First-principles data

- AcAgTeSe (space group R-3m): HSE theoretical electronic band gap 1.97 eV
- C9H10N2O5 (space group P-1, no. 2): HSE theoretical electronic band gap 4.58 eV
- (110) rock-salt gallium telluride surface, 8.2 Å thick: HSE theoretical electronic band gap 0.00 eV [experiment: bulk GaTe (C2/m): band gap = 1.66 eV (298 K)]
- Mg2Cd2TeSe3 (space group C2, no. 5): HSE theoretical electronic band gap 2.38 eV
- Pd2AuAgSn4 (space group P-3m1, no. 164): HSE theoretical electronic band gap 0.00 eV
- NaBaIrH6 (space group F-43m, no. 216): HSE theoretical electronic band gap 4.55 eV
- Lu3CuO6 (space group P-1, no. 2), uniaxially strained by -3% along [010]: HSE theoretical electronic band gap 1.64 eV
- LiFeGe2O6 (space group C2/c): HSE theoretical electronic band gap 4.18 eV
- CsI2 (space group C2/m, no. 12), (100) in-plane biaxial strain of +2%: DD-r2SCANH theoretical electronic band gap 3.31 eV
- hexagonal lithium peroxide: HSE theoretical electronic band gap 4.28 eV [experiment: optical gap = 3.0 eV (powder, 295 K, UV/Vis diffuse reflectance)]
- Ba2VInAl2S8 (space group P-42m, no. 111): B1WC theoretical electronic band gap 2.26 eV
- MnIn2SnI6 (space group R3): r2SCAN+U+rVV10 theoretical electronic band gap 2.08 eV